formula & symmetry & theory & mean atomic volume [Å^3/atom] & expt. \\
\hline
tetragonal Hf4FeBi2 & I4/mcm, No. 140 & r2SCAN & 22.6 & - \\
rhombohedral Ca3ScRh8 & R3m, No. 160 & r2SCAN & 17.2 & - \\
triclinic Sr2Ru7O18 & P-1, No. 2 & r2SCAN & 11.7 & - \\
tetragonal FeGa3 & P42/mnm, No. 136 & BLYP & 17.1 & volume 16.07 Å³/atom (diffraction) \\
TlMgVO4 & F-43m & r2SCAN & 20.5 & - \\
Cs2Al2Se3S & Pm & rev-vdW-DF2 & 37.5 & - \\
rhombohedral PAt3O4 & R3, No. 146 & r2SCAN+rVV10 & 35.8 & - \\
triclinic Ra4VN4 & P-1, No. 2 & r2SCAN+rVV10 & 24.2 & - \\